{"formula": "orthorhombic arsenic trifluoride", "sg": "Pna2_1, orthorhombic", "xc": "DFT (r2SCAN)", "k²_max (thickness-shear mode) [%]": 9.1}
{"formula": "monoclinic LiSi6As3", "sg": "C2/m, monoclinic", "xc": "DFT (r2SCAN)", "heat of formation [eV/atom]": -0.11}
{"formula": "monoclinic MnRuBr5", "sg": "Cm, monoclinic", "xc": "DFT (r2SCAN)", "volumetric mass density [g/cm3]": 4.60, "decomposition energy (negative if stable) [meV per atom]": 62, "cohesive energy [eV/atom]": 3.03}
{"formula": "BiSbSe3", "case": "2D sheet, bilayer, parallel stacking, Se above subsurface Se", "xc": "PBE+D3(BJ)", "binding energy per unit area between the two layers [J/m²]": 0.402}
{"formula": "rhombohedral sodium bismuthate", "sg": "R3c, rhombohedral", "xc": "DFT (LDA)", "lowest zone-centre optic mode frequency (negative when imaginary) [cm^-1]": 151.8}
{"formula": "trigonal Na2PtI6", "sg": "P312, trigonal", "xc": "r2SCAN+rVV10", "theoretical Kane energy parameter of the lowest vertical band-to-band transition [eV]": 0.01, "theoretical optical absorption edge minus bandgap [eV]": 0.19}
{"formula": "SbGaSe2Te", "case": "2D sheet, parallel-stacked bilayer, Se on top of Te", "xc": "PBE+D3(BJ)", "binding energy per unit area between the two layers [J/m²]": 0.303}
{"formula": "tetragonal HfBe12", "sg": "I4/mmm, tetragonal", "xc": "DFT (r2SCAN)", "spin polarization P of the electric current (P < 0 for minority spin) [%]": 0.0, "minimum plasma energy ħω_p over all directions [eV]": 4.65, "maximum plasma frequency over all directions [eV]": 6.79, "ρ × λ [10⁻¹⁶ Ω m²]": 12.9, "bulk resistivity × electron MFP along the best axis [10⁻¹⁶ Ω m²]": 8.4, "resistivity × electron MFP, worst axis [10⁻¹⁶ Ω m²]": 17.4}
{"formula": "MgFeTi2O6", "sg": "R3", "xc": "DFT-PBE", "volumetric mass density [g/cm3]": 4.28, "decomposition energy (negative if stable) [meV per atom]": 60, "cohesive energy [eV/atom]": 6.13, "density of states at the Fermi energy [per eV per atom]": 0.19}
{"formula": "shandite-type Ni3Sn2S2", "case": "under an applied pressure of 7.5 GPa", "xc": "DFT-PBEsol", "volume [A^3/atom]": 14.7, "lab value": "Ni3Sn2S2 (R-3m) at ambient pressure: volume 16.25 Å³/atom (diffraction)"}
{"formula": "YScTe2", "sg": "P-3m1", "xc": "DFT (r2SCAN)", "ρ(300 K) for 8 nm × 8 nm wire from r2SCAN [μΩ-cm]": 43.4}
{"formula": "tetragonal HfMoSn4", "sg": "I4/mcm, tetragonal", "xc": "DFT (r2SCAN)", "net magnetization [Bohr magnetons per atom]": 0.00}
{"formula": "orthorhombic CrSeI", "sg": "Pmmn, orthorhombic", "xc": "r2SCAN+rVV10, averaged at 300 K", "direction-averaged hole mass [m_e]": 0.31}
{"formula": "cubic Li3Ag", "sg": "Pm-3m, cubic", "xc": "DFT-PBEsol", "compression modulus [GPa]": 28}
{"formula": "InOBr", "sg": "Pmmn", "case": "sheet, 1 layer", "xc": "PET-OMat-S+D3(BJ) (machine-learned potential)", "cleaving energy [J/m²]": 0.21}
{"formula": "α-Bi2O3", "sg": "P21/c", "xc": "DFT-PBE", "volumetric mass density [g/cm3]": 8.93, "decomposition energy (negative if stable) [meV per atom]": -46, "cohesive energy [eV/atom]": 4.08, "lab value": "density 9 g/cm³ (bismite), cohesive energy 1735.6 kJ/mol (298 K, enthalpy of atomisation at 298.15 K)"}
{"formula": "orthorhombic sodium metaborate", "sg": "Pnma, orthorhombic", "xc": "DFT (r2SCAN)", "volume [A^3/atom]": 12.9, "lab value": "NaBO2 (R-3c): volume 11.08 Å³/atom (diffraction)"}
{"formula": "orthorhombic potassium cyanate", "sg": "Ima2, orthorhombic", "xc": "r2SCAN, of the electrons alone, at long wavelengths", "refractive index": 1.514, "birefringence δ": 0.124}
{"formula": "Ca3ZnO4", "sg": "Pm-3m", "xc": "DFT (LDA)", "hole effective mass mh* harmonically averaged over directions [m_e]": 0.629}
{"formula": "thallium indium disulfide-III", "sg": "P6_3/mmc, hexagonal", "xc": "hybrid DFT (HSE06)", "theoretical minimum vertical gap between the valence and conduction bands [eV]": 2.01, "lab value": "TlInS2 (layered, C2/c): smallest direct gap 2.58 eV (10 K, absorption and reflection spectroscopy)"}
{"formula": "trigonal BeZnSeTe", "sg": "P3m1, trigonal", "case": "under biaxial strain of -1.5% in the (0001) plane", "xc": "DFT-PBEsol", "theoretical minimum direct energy gap [eV]": 1.364}
{"formula": "cubic RuIrBe2", "sg": "Fm-3m, cubic", "xc": "DFT-PBE", "net magnetization [Bohr magnetons per atom]": 0.00}
{"formula": "orthorhombic ErGa2", "sg": "Imma, orthorhombic", "xc": "a learned potential, quasi-harmonic to first order, on a structure that the potential relaxed and DFT didn't", "orientationally averaged coefficient of linear thermal expansion α at 300 K from a machine-learned interatomic potential [×10⁻⁶ K⁻¹]": 14.1, "mean αL (ML potential, 300–1000 K) [×10⁻⁶ K⁻¹]": 14.5, "mean Grüneisen constant at 300 K using a machine-learned force field": 1.68, "(∂P/∂T)_V at 300 K from a machine-learned interatomic potential [MPa/K]": 3.44, "a-axis CTE at 300 K (MLIP) [×10⁻⁶ K⁻¹]": 11.4, "αb (300 K, MLIP) [×10⁻⁶ K⁻¹]": 17.4}
{"formula": "chalcopyrite lithium indium selenide", "xc": "DFT (r2SCAN)", "net magnetization [Bohr magnetons per atom]": 0.00}
{"formula": "trigonal KCu3S2", "sg": "P-3m1, trigonal", "xc": "r2SCAN+rVV10", "heat of formation [eV/atom]": -0.56}
{"formula": "rhombohedral magnesium germanium nitride", "sg": "R-3m, rhombohedral", "xc": "SevenNet-0 (machine-learned potential)", "lowest zone-centre optic mode frequency (negative when imaginary) [cm^-1]": 160.0}
{"formula": "cubic CsBeAsO4", "sg": "F-43m, cubic", "xc": "DFT (r2SCAN)", "ε∞ (r2SCAN)": 2.68}
{"formula": "carobbiite (potassium fluoride)", "case": "(001) biaxial strain, ε∥ = +2%, ε⊥ = 0", "xc": "DFT-PBEsol", "avg. NN distance rNN [Å]": 2.655, "shortest bond length from K to its first coordination sphere [Å]": 2.655, "longest K bond length in the first coordination shell [Å]": 2.708}
{"formula": "orthorhombic chlorogermane", "sg": "Cmc2_1, orthorhombic", "xc": "r2SCAN+D4", "net magnetization [Bohr magnetons per atom]": 0.00}
{"formula": "TlSe-type thallium indium ditelluride", "xc": "hybrid DFT (HSE06)", "theoretical minimum vertical gap between the valence and conduction bands [eV]": 1.10}
{"formula": "tetragonal Sr2NiO3Cl", "sg": "P4/nmm, tetragonal", "case": "u: 12.0, double counting: following, kelvin: 600", "xc": "PBEsol+DMFT at 600 K with U = 12 eV", "magnetic-ion character at the poorer band edge in DMFT, set to 0 if gapless or if a wide band determines the gap [%]": 0.0}
{"formula": "KCu2IBr2", "sg": "P-4m2", "xc": "DFT (r2SCAN)", "heat of formation [eV/atom]": -0.81}